With DFT-r2SCAN, we obtain for HfTi2PtAu2Al3 (Amm2, no. 38) a ΔH_f of -0.7 eV/atom.
Calculations on LiTiIrSi (F-43m) with RPA@r2SCAN yield a ΔH_f of -0.8 eV/atom.
With r2SCAN+rVV10, we obtain for chromium tantalum molybdenum carbide (Cr2TaMoC4) (P2/m, no. 10) a ΔH_f of -0.2 eV/atom.
Calculations on lead indium telluride (PbIn2Te4) (I422, no. 97) with SCAN (remark: doubtful: it includes the strain energy of another functional's geometry) yield a ΔH_f of -0.3 eV/atom.
Calculations on magnesium titanium nitride (MgTiN2) (R-3m, no. 166) with DFT-r2SCAN yield a ΔH_f of -1.6 eV/atom.
With DFT-r2SCAN, we obtain for intermetallic ThRu (Cmcm, no. 63) a ΔH_f of -0.5 eV/atom. When it is measured, the formation enthalpy is -121.8 kJ/mol (orthorhombic, 298 K).
Calculations on In5SnSb3Te (P1, no. 1) with DFT-r2SCAN yield a ΔH_f of -0.2 eV/atom.
Calculations on LaLi5F8 (I-4m2) with r2SCAN+rVV10+SOC (remark: doubtful: it includes the strain energy of another functional's geometry) yield a ΔH_f of -3.5 eV/atom.
With PET-OMAD-S (machine-learned potential), we obtain for Ag4Zn2Si2Se5S3 (P1, no. 1) a ΔH_f of -0.4 eV/atom.
Calculations on Li3H2F (P-3m1, no. 164) with DFT-r2SCAN yield a ΔH_f of -1.4 eV/atom.
Calculations on rubidium iridium telluride (RbIrTe2) (R-3m, no. 166) with r2SCAN+rVV10 yield a ΔH_f of -0.6 eV/atom.
With DFT-r2SCAN, we obtain for barium gallium silicide (BaGaSi) (P6_3/mmc, no. 194) a ΔH_f of -0.6 eV/atom.
With MACE-MPA-0 (machine-learned potential), we obtain for Cd2HgMgSe4 (Pmm2) a ΔH_f of -0.7 eV/atom.
Calculations on strontium silver copper selenide (Sr2AgCuSe4) (C2/m, no. 12) with WC (remark: doubtful: it includes the strain energy of another functional's geometry) yield a ΔH_f of -0.9 eV/atom.
Calculations on C15 SmRh2 (on the r2SCAN structure) with RPA yield a ΔH_f of -0.7 eV/atom. Experiment gives it a formation enthalpy of -197 kJ/mol, or -0.679 eV per atom (by direct synthesis calorimetry).
Calculations on LuSnO (P4/nmm) with MACE-MPA-0 (machine-learned potential) yield a ΔH_f of -2.3 eV/atom.
With DFT-r2SCAN, we obtain for intermetallic Ni5PtRh2 (I4/mmm, no. 139) a ΔH_f of 0.0 eV/atom.
Calculations on body-centered cubic V with DFT-PBEsol yield a ΔH_f of 0.0 eV/atom.
Calculations on intermetallic Ta2NbRh (Fm-3m, no. 225) with DFT-r2SCAN yield a ΔH_f of -0.3 eV/atom.
Calculations on potassium copper carbide (KCuC2) (P4/mmm, no. 123) with r2SCAN+SOC yield a ΔH_f of 0.2 eV/atom.
With DFT-r2SCAN, we obtain for intermetallic Mg14HfSn (Amm2, no. 38) a ΔH_f of 0.0 eV/atom.
Calculations on yttrium copper palladium oxide (Y2CuPdO6) (P2_1/c, no. 14) with DFT-r2SCAN yield a ΔH_f of -2.3 eV/atom.
Calculations on CdGa2GeO6 (P-3m1, no. 164) with SevenNet-l3i5+D3(BJ) (machine-learned potential) yield a ΔH_f of -1.5 eV/atom.
Calculations on Ga7P2As3Sb2 (Cm, no. 8) with r2SCAN-L yield a ΔH_f of -0.3 eV/atom.
With vdW-DF-cx, we obtain for scandium indium aluminum nitride (ScInAl2N4) (C2/m, no. 12) (remark: doubtful: it includes the strain energy of another functional's geometry) a ΔH_f of -1.3 eV/atom.
With PET-OMat-S (machine-learned potential), we obtain for InAlBSb3 (Cm) (Cm order with 57% unlike pairs) a ΔH_f of 0.2 eV/atom.
With optB86b-vdW, we obtain for NaLiCoSnO4 (P2/m, no. 10) (remark: doubtful: it includes the strain energy of another functional's geometry) a ΔH_f of -1.6 eV/atom.
Calculations on sodium actinium niobium nitride (NaAcNbN3) (C2/c, no. 15) with DFT-r2SCAN yield a ΔH_f of -1.1 eV/atom.
Calculations on FeCoB2 (Pmc21) with DFT-r2SCAN yield a ΔH_f of -0.2 eV/atom.
Calculations on calcium nickel rhodium silicide (Ca2NiRh3Si4) (P-4m2, no. 115) with DFT-r2SCAN yield a ΔH_f of -0.8 eV/atom.
Calculations on barium magnesium indium germanide (Ba2MgIn3Ge4) (P-4m2, no. 115) with DFT-r2SCAN yield a ΔH_f of -0.4 eV/atom.
Calculations on Sr3PtO4 (I4/mmm) with DFT-HSE06 yield a ΔH_f of -2.2 eV/atom.